Task: estimate the r2SCAN meta-GGA result for tetragonal Sc$_{2}$FeRu$_{5}$B$_{2}$ (space group #127).
Answer: energy above the convex hull 0.0 meV per atom, E$_{coh}$ 6.17 eV per atom, DOS(E$_{F}$) 0.68 per eV per atom, band-structure Sommerfeld coefficient γ$_{band}$ 16.0 mJ/(mol K²) and crystallographic density D$_{x}$ 8.66 g cm⁻³

Q: What does PBEsol+DMFT give for a (11-20) film of NiAuIn2 (about 8 Å thick, with Al for the outermost In)?
A: The Sommerfeld constant is 4.952 mJ/(mol K²).

Q: What does r2SCAN+rVV10 give for monoclinic Cu$_{2}$As$_{2}$Se$_{5}$ (space group #12)?
A: The energy above the convex hull is 72 meV per atom, the E$_{coh}$ is 3.19 eV per atom, the DOS(E$_{F}$) is 0.34 per eV per atom, the band-structure Sommerfeld coefficient γ$_{band}$ is 7.29 mJ/(mol K²) and the crystallographic density D$_{x}$ is 5.38 g cm⁻³.

Task: estimate the r2SCAN meta-GGA result for cubic Pd$_{5}$AuSe$_{8}$ (space group #216).
Answer: energy above the convex hull 44 meV per atom, E$_{coh}$ 3.43 eV per atom, DOS(E$_{F}$) 0.50 per eV per atom, band-structure Sommerfeld coefficient γ$_{band}$ 16.4 mJ/(mol K²), crystallographic density D$_{x}$ 7.53 g cm⁻³ and ΔH$_{f}$ (incl. SOC) -0.279 eV per atom

Q: What does r2SCAN meta-GGA give for tetragonal Ca$_{8}$P$_{5}$Cl (space group #82)?
A: The heat capacity at 50 K and constant volume is 77 J/(mol K), the heat capacity at 100 K and constant volume is 202 J/(mol K), the heat capacity at 200 K and constant volume is 298 J/(mol K), the heat capacity at 298 K and constant volume is 325 J/(mol K), the heat capacity at 600 K and constant volume is 343 J/(mol K) and the heat capacity at 1000 K and constant volume is 347 J/(mol K).

Task: estimate the r2SCAN meta-GGA result for weberite-type Dy$_{3}$TaO$_{7}$ (space group #20).
Answer: vibrational entropy S$_{vib}$ at T = 50 K 22 J/(mol K), vibrational entropy S$_{vib}$ at T = 100 K 70 J/(mol K), vibrational entropy S$_{vib}$ at T = 200 K 167 J/(mol K), vibrational entropy S$_{vib}$ at T = 298 K 246 J/(mol K), vibrational entropy S$_{vib}$ at T = 600 K 414 J/(mol K) and vibrational entropy S$_{vib}$ at T = 1000 K 548 J/(mol K)

Q: What does r2SCAN meta-GGA give for monoclinic Y$_{20}$Sn$_{12}$C (space group #10)?
A: The energy above the convex hull is 0.0 meV per atom, the E$_{coh}$ is 4.79 eV per atom, the DOS(E$_{F}$) is 0.51 per eV per atom, the band-structure Sommerfeld coefficient γ$_{band}$ is 39.3 mJ/(mol K²), the crystallographic density D$_{x}$ is 5.83 g cm⁻³ and the ΔH$_{f}$ (incl. SOC) is -0.874 eV per atom.

Task: estimate the r2SCAN meta-GGA result for tetragonal VPd$_{5}$Zn$_{4}$ (space group #123).
Answer: energy above the convex hull 8 meV per atom, E$_{coh}$ 3.63 eV per atom, DOS(E$_{F}$) 0.31 per eV per atom, band-structure Sommerfeld coefficient γ$_{band}$ 7.3 mJ/(mol K²) and crystallographic density D$_{x}$ 9.97 g cm⁻³

Task: estimate the PBEsol+DMFT result for tetragonal ordered Pd$_{2}$Ge$_{0.5}$Si$_{0.5}$ (space group #123).
Answer: Sommerfeld constant 2.517 mJ/(mol K²)

Q: What does r2SCAN+rVV10 give for CuMnTe4 (space group P2/m)?
A: The energy above the convex hull is 38 meV per atom, the E$_{coh}$ is 3.13 eV per atom, the DOS(E$_{F}$) is 0.48 per eV per atom, the band-structure Sommerfeld coefficient γ$_{band}$ is 6.72 mJ/(mol K²), the crystallographic density D$_{x}$ is 6.67 g cm⁻³ and the ΔH$_{f}$ (incl. SOC) is -0.193 eV per atom.

Task: estimate the r2SCAN meta-GGA result for monoclinic Pd$_{4}$SnSb (space group #12).
Answer: energy above the convex hull 63 meV per atom, E$_{coh}$ 4.13 eV per atom, DOS(E$_{F}$) 0.43 per eV per atom, band-structure Sommerfeld coefficient γ$_{band}$ 6.12 mJ/(mol K²), crystallographic density D$_{x}$ 10.4 g cm⁻³ and ΔH$_{f}$ (incl. SOC) -0.416 eV per atom

Q: What does r2SCAN meta-GGA give for hexagonal KNa$_{2}$ (space group #194)?
A: The energy above the convex hull is 0.0 meV per atom, the E$_{coh}$ is 1.00 eV per atom, the DOS(E$_{F}$) is 0.56 per eV per atom, the band-structure Sommerfeld coefficient γ$_{band}$ is 3.96 mJ/(mol K²) and the crystallographic density D$_{x}$ is 0.95 g cm⁻³.

Task: estimate the r2SCAN meta-GGA result for orthorhombic BaMgPtGa$_{2}$ (space group #44).
Answer: energy above the convex hull 77 meV per atom, E$_{coh}$ 3.68 eV per atom, DOS(E$_{F}$) 0.41 per eV per atom, band-structure Sommerfeld coefficient γ$_{band}$ 4.85 mJ/(mol K²), crystallographic density D$_{x}$ 7.25 g cm⁻³ and ΔH$_{f}$ (incl. SOC) -0.641 eV per atom

Task: estimate the r2SCAN+rVV10 result for a-Si$_{26.3}$B$_{8.7}$Ca$_{2.6}$O$_{50.5}$N$_{11.9}$ (remark: a learned potential made the glass; the cells have voids).
Answer: S$_{vib}$ at T = 300 K 1.60 k_B per atom and phonon zero-point energy 109 meV per atom

Q: What does PBEsol+DMFT give for cubic WNb (space group #227)?
A: The Sommerfeld constant is 2.972 mJ/(mol K²).

Q: What does r2SCAN meta-GGA give for monoclinic Ca$_{2}$Pd$_{2}$In (space group #15)?
A: The vibrational entropy S$_{vib}$ at T = 50 K is 26.5 J/(mol K), the vibrational entropy S$_{vib}$ at T = 100 K is 77.5 J/(mol K), the vibrational entropy S$_{vib}$ at T = 200 K is 151.5 J/(mol K), the vibrational entropy S$_{vib}$ at T = 298 K is 199.0 J/(mol K), the vibrational entropy S$_{vib}$ at T = 600 K is 284.5 J/(mol K) and the vibrational entropy S$_{vib}$ at T = 1000 K is 348.0 J/(mol K).

Task: estimate the r2SCAN meta-GGA result for tetragonal Ca$_{2}$NiCuN (space group #123).
Answer: energy above the convex hull 111 meV per atom, E$_{coh}$ 3.94 eV per atom, DOS(E$_{F}$) 0.38 per eV per atom, band-structure Sommerfeld coefficient γ$_{band}$ 4.40 mJ/(mol K²) and crystallographic density D$_{x}$ 4.13 g cm⁻³

Q: What does r2SCAN meta-GGA give for Zr2PtRuSi2 (space group No. 31)?
A: The lowest zone-center optical phonon frequency (negative if imaginary) is 97.35 cm^-1, the mean linear expansion coefficient α at 300 K is 7.535 ×10⁻⁶ K⁻¹, the average Grüneisen parameter at 300 K is 1.899, the isobaric heat capacity at 300 K is 139.32 J/(mol K) and the third-law entropy at 298.15 K is 173.34 J/(mol K).

Task: estimate the r2SCAN meta-GGA result for cubic ordered ZnSe$_{0.75}$S$_{0.25}$ (space group #215).
Answer: vibrational entropy S$_{vib}$ at T = 50 K 8.2 J/(mol K), vibrational entropy S$_{vib}$ at T = 100 K 24.2 J/(mol K), vibrational entropy S$_{vib}$ at T = 200 K 50.6 J/(mol K), vibrational entropy S$_{vib}$ at T = 298 K 68.6 J/(mol K), vibrational entropy S$_{vib}$ at T = 600 K 102.4 J/(mol K) and vibrational entropy S$_{vib}$ at T = 1000 K 127.6 J/(mol K)

Q: What does r2SCAN, harmonic, at constant volume give for rhombohedral LiMgH$_{3}$ (space group #148)?
A: The C$_{v}$ (r2SCAN, harmonic, T = 298 K) is 61.5 J/(mol K).

Task: estimate the r2SCAN+rVV10 result for amorphous germanium-tellurium-selenium (20 at.% Ge, 21 at.% Te and 59 at.% Se) (remark: a learned potential made the glass).
Answer: S$_{vib}$ at T = 300 K 5.17 k_B per atom and phonon zero-point energy 25.4 meV per atom

As measured, Ti4MnBi2 (I4/mcm) has a band gap of 0 eV (a metal, no gap) and a Sommerfeld coefficient of 56.98 mJ/(mol K²) (above the magnetic order at 1.9 K, from 10 to 18 K, from the heat capacity, on a single crystal).
Q: What does r2SCAN+DMFT at 600 K with a fixed double counting, paramagnetic give for Ti4MnBi2 (space group I4/mcm) (double counting: fixed, kelvin: 600)?
A: The DMFT spectral gap in the paramagnetic state is 0.0 eV, the DMFT mass enhancement is 1.33, the DMFT Sommerfeld coefficient per mole of formula units is 27.6 mJ/(mol K²), the maximum persistent local magnetic moment along one axis in the paramagnetic state (DMFT) is 0.41 μ_B and the highest DMFT-calculated instantaneous local moment along the quantization axis is 2.03 μ_B.

Q: What does r2SCAN meta-GGA give for orthorhombic La$_{2}$Mg$_{4}$PtAg (space group #38)?
A: The energy above the convex hull is 5 meV per atom, the E$_{coh}$ is 3.40 eV per atom, the DOS(E$_{F}$) is 0.50 per eV per atom, the band-structure Sommerfeld coefficient γ$_{band}$ is 9.52 mJ/(mol K²), the crystallographic density D$_{x}$ is 5.77 g cm⁻³ and the ΔH$_{f}$ (incl. SOC) is -0.483 eV per atom.

Q: What does r2SCAN meta-GGA give for trigonal NaCaLaH$_{6}$ (space group #143)?
A: The vibrational entropy S$_{vib}$ at T = 50 K is 14.4 J/(mol K), the vibrational entropy S$_{vib}$ at T = 100 K is 43.2 J/(mol K), the vibrational entropy S$_{vib}$ at T = 200 K is 90.0 J/(mol K), the vibrational entropy S$_{vib}$ at T = 298 K is 130.5 J/(mol K), the vibrational entropy S$_{vib}$ at T = 600 K is 236.7 J/(mol K) and the vibrational entropy S$_{vib}$ at T = 1000 K is 336.6 J/(mol K).

Task: estimate the PBEsol+DMFT result for cubic BaNbO$_{3}$ (pressure: 6 GPa).
Answer: Sommerfeld constant 4.135 mJ/(mol K²)

Task: estimate the r2SCAN+rVV10 result for tetragonal CsYSe$_{4}$ (space group #125).
Answer: vibrational entropy S$_{vib}$ at T = 50 K 40.8 J/(mol K), vibrational entropy S$_{vib}$ at T = 100 K 104.4 J/(mol K), vibrational entropy S$_{vib}$ at T = 200 K 192.6 J/(mol K), vibrational entropy S$_{vib}$ at T = 298 K 249.0 J/(mol K), vibrational entropy S$_{vib}$ at T = 600 K 351.6 J/(mol K) and vibrational entropy S$_{vib}$ at T = 1000 K 427.8 J/(mol K)

Task: estimate the r2SCAN meta-GGA result for monoclinic Mn$_{2}$Au$_{4}$Zn$_{3}$ (space group #12).
Answer: energy above the convex hull 36 meV per atom, E$_{coh}$ 2.96 eV per atom, DOS(E$_{F}$) 0.38 per eV per atom, band-structure Sommerfeld coefficient γ$_{band}$ 8.10 mJ/(mol K²), crystallographic density D$_{x}$ 12.71 g cm⁻³ and ΔH$_{f}$ (incl. SOC) -0.250 eV per atom

Q: What does r2SCAN meta-GGA give for cubic MoMn$_{2}$Co (space group #225)?
A: The energy above the convex hull is 181 meV per atom, the E$_{coh}$ is 4.19 eV per atom, the DOS(E$_{F}$) is 0.42 per eV per atom, the band-structure Sommerfeld coefficient γ$_{band}$ is 3.96 mJ/(mol K²) and the crystallographic density D$_{x}$ is 8.62 g cm⁻³.

Q: What does PET-OMAD-S (machine-learned potential) give for orthorhombic SnSi$_{5}$C$_{6}$ (space group #21)?
A: The lowest zone-center optical phonon frequency (negative if imaginary) is 186.0 cm^-1, the mean linear expansion coefficient α at 300 K is 2.603 ×10⁻⁶ K⁻¹, the average Grüneisen parameter at 300 K is 0.713, the isobaric heat capacity at 300 K is 176.0 J/(mol K) and the third-law entropy at 298.15 K is 126.4 J/(mol K).

Task: estimate the PBEsol+DMFT result for Ba3CaCo2Na2N2 (space group Fmmm).
Answer: Sommerfeld constant 22.23 mJ/(mol K²)

Task: estimate the r2SCAN meta-GGA result for orthorhombic Y$_{3}$CoC$_{4}$ (space group #71).
Answer: energy above the convex hull 113 meV per atom, E$_{coh}$ 6.26 eV per atom, DOS(E$_{F}$) 0.34 per eV per atom, band-structure Sommerfeld coefficient γ$_{band}$ 6.48 mJ/(mol K²) and crystallographic density D$_{x}$ 5.60 g cm⁻³

Task: estimate the r2SCAN meta-GGA result for trigonal LaMgAg$_{2}$In$_{2}$ (space group #164).
Answer: energy above the convex hull 50 meV per atom, E$_{coh}$ 3.07 eV per atom, DOS(E$_{F}$) 0.59 per eV per atom, band-structure Sommerfeld coefficient γ$_{band}$ 8.40 mJ/(mol K²) and crystallographic density D$_{x}$ 7.06 g cm⁻³